Ca3SiO in Imma, -0.5% uniaxial strain along [010]; PET-OMat-S (machine-learned potential); volume: 21.0 Å³/atom [measured: unstrained Ca3SiO (Pnma): volume = 20.98 Å³/atom (diffraction)]
AlBAs2 in R3m, [1-100] axis strained uniaxially by -2%; CAM-B3LYP; computed smallest direct gap: 4.472 eV; energy relative to the unstrained cell: 4.884 meV/atom; uniaxial stress, positive in tension: -3.544 GPa
Pd4Ag3Al in I4/mmm; PBEsol; lowest optical phonon at the zone centre (negative if imaginary): 100.7 cm⁻¹
C4H16Cl6N2Sn in Pnnm; HSE06; computed least direct gap: 4.28 eV; computed band gap with spin-orbit coupling: 4.27 eV; computed least direct gap with spin-orbit coupling: 4.27 eV
Cu2ZnSnS4 in Pmn21, Te substituting for S (site 1 of 3), 1 in 16; r2SCAN; substitution energy: 1.05 eV
trigonal KLiSO4; r2SCAN; electrons per atom (filled shells, K 3p): 6.0; band centre from the valence band top (filled shells, K 3p): -11.08 eV; electrons per atom (filled shells, S 3p): 1.2; band centre from the valence band top (filled shells, S 3p): -5.93 eV; electrons per atom (filled shells, O 2p): 5.0; band centre from the valence band top (filled shells, O 2p): -2.57 eV
CsBiSSe in R3m, under biaxial strain of +0.8% in the (0001) plane; HSE06; electron effective mass: 0.22 m_e
Y3GaO6 in Cmc2_1; HSE06; computed band gap: 5.41 eV [measured: band gap = 5.49 eV (powder, UV-visible absorption)]
DyCo4B in P6/mmm; r2SCAN; states at the Fermi level: 0.56 per eV per atom
calcium oxide (100)/rhombohedral germanium telluride (11-20) junction; r2SCAN+rVV10; work of separation: 0.493 J/m²; shortest distance across: 1.84 Å; interface dipole: -1.64 eV
lutetium titanate (100)/scandium niobate (010) junction; r2SCAN+rVV10; work of separation: 1.54 J/m²; shortest distance across: 2.06 Å; interface dipole: 0.27 eV
CaPd4Ag8 in I4/mmm; r2SCAN; mean Bader basin volume (Ca): 14.6 Å³; mean Bader basin volume (Pd): 17.8 Å³; mean Bader basin volume (Ag): 18.6 Å³